tetragonal La2NiN2 (I4/mmm, no. 139); GGA-PBEsol; lowest optical phonon at the zone centre (negative if imaginary): 108.9 cm⁻¹
La7In3 (Immm); r²SCAN; formation energy: -0.45 eV/atom
C2H4LiN5O6 (C2/c); r²SCAN+rVV10; nearest neighbours (O–H): 0.97 Å; nearest neighbours (O–N): 1.22 Å; nearest neighbours (C–N): 1.33 Å; nearest neighbours (Li–O): 2.01 Å
cubic Mg6SiO8 (Fm-3m, no. 225), p-type carriers; r²SCAN+SOC; Seebeck coefficient at 600 K (doping 1e+18 per cm³): 862 μV/K; Seebeck coefficient at 600 K (doping 1e+19 per cm³): 664 μV/K; Seebeck coefficient at 600 K (doping 1e+20 per cm³): 465 μV/K; Seebeck coefficient at 600 K (doping 1e+21 per cm³): 266 μV/K
monoclinic CaTeO3 (P21, no. 4), T = 300 K; r²SCAN; frequency below which heat is carried in 100 nm grains (50%): 31 cm-1; frequency below which heat is carried in 100 nm grains (90%): 150 cm-1
monoclinic RbGeBr2I (P21/m, no. 11), tellurium substitutional on iodine, site fraction 1/6; GGA-PBEsol (remark: doubtful: the cells may differ in a second way, such as a distortion that only some of them made, so their differences needn't come from the stated change); computed widest gap near the Fermi level: 1.165 eV
PtCuAu (I4mm); r²SCAN; states at the Fermi level: 0.38 per eV per atom
epsilon carbide (Fe3C); r²SCAN; formation energy: 0.15 eV/atom; vs experimental value: Fe3C (Pnma): formation enthalpy = 25.2 kJ/mol, or 0.0653 eV/atom (298 K)
trigonal Ba2SrC6F5 (P3m1, no. 156); r²SCAN; bulk modulus: 104 GPa
monoclinic ScAsTe3 (C2/m, no. 12); r²SCAN+rVV10; net magnetic moment: 0.00 μB/atom
monoclinic ZnP2; evGW0; computed band gap: 1.66 eV; vs experimental value: band gap = 1.6 eV (beta, monoclinic, exciton optical spectroscopy)
trigonal Rb3SrCd2F9 (P-3m1, no. 164); HSE; computed least direct gap: 6.17 eV; computed band gap with spin-orbit coupling: 6.16 eV